PET-OMAD-S (machine-learned potential) run on Pt2Cu5Ni (space group I4/mmm, tetragonal), +2% (100) biaxial strain finished: volume = 12 A^3/atom
r²SCAN+rVV10 run on Cu2Mo2S5 (space group P312, trigonal) finished: volume = 17 A^3/atom
r²SCAN run on PdHfF6 (space group P-31c, trigonal) finished: volume = 14 A^3/atom
GGA-PBEsol run on B2 IrAl (space group Pm-3m) finished: volume = 13 A^3/atom
r²SCAN run on AgBiO3 (space group C2/m, monoclinic) finished: volume = 15 A^3/atom [experiment: AgBiO3 (R-3): volume = 14.81 Å³/atom (diffraction)]
r²SCAN+rVV10 run on Tl3La3HfSe8 (space group R-3m, rhombohedral) finished: volume = 32 A^3/atom
r²SCAN+rVV10 run on NaAgInBr6 (space group P312) finished: volume = 29 A^3/atom
r²SCAN run on KAgO2 (space group C2/m, monoclinic) finished: volume = 16 A^3/atom
r²SCAN run on W2Ni2AgAu (space group Imma, orthorhombic) finished: volume = 15 A^3/atom
r²SCAN+D3(BJ)-ATM+SOC run on Mo3W3Si2 (space group R32, rhombohedral), 1:1 superlattice finished: volume = 15 A^3/atom
r²SCAN run on LaMg6Ag (space group R-3m, rhombohedral) finished: volume = 24 A^3/atom
r²SCAN+D3(BJ)-ATM+SOC run on C12H24N2Te2 (space group P-1, triclinic) finished: volume = 10 A^3/atom
SevenNet-0 (machine-learned potential) run on SrAg2SiSe4 (space group I-42m, tetragonal) finished: volume = 26 A^3/atom
r²SCAN run on ScPtGaGe (space group C2/m) finished: volume = 17 A^3/atom
MACE-MPA-0 (machine-learned potential) run on Sr2CaAl7 (space group P-4m2) finished: volume = 24 A^3/atom
PET-OMAD-S+D3(BJ) (machine-learned potential) run on Te5S (space group P1, triclinic) finished: volume = 28 A^3/atom
r²SCAN run on NaI (space group P63/mmc, hexagonal) finished: volume = 34 A^3/atom [experiment: NaI (Fm-3m): volume = 33.90 Å³/atom (diffraction)]
r²SCAN run on CaRu2P2 (space group Fmmm, orthorhombic) finished: volume = 16 A^3/atom
GGA-PBEsol run on PdBe3Al2 (space group P63/mmc, hexagonal) finished: volume = 12 A^3/atom
r²SCAN run on Fe6AlCd (space group Pm-3, cubic), 1:1 superlattice finished: volume = 13 A^3/atom
r²SCANh run on Zn5Sn4Ta2O18 (space group R-3) finished: volume = 11 A^3/atom
r²SCAN+rVV10 run on FeSbTe (space group P21/c) finished: volume = 20 A^3/atom
r²SCAN run on Co0.75Sc0.25Pt3 (space group Pm-3m), random alloy finished: volume = 15 A^3/atom
r²SCAN+rVV10 run on Ba5As3H (space group P63/mcm, hexagonal) finished: volume = 32 A^3/atom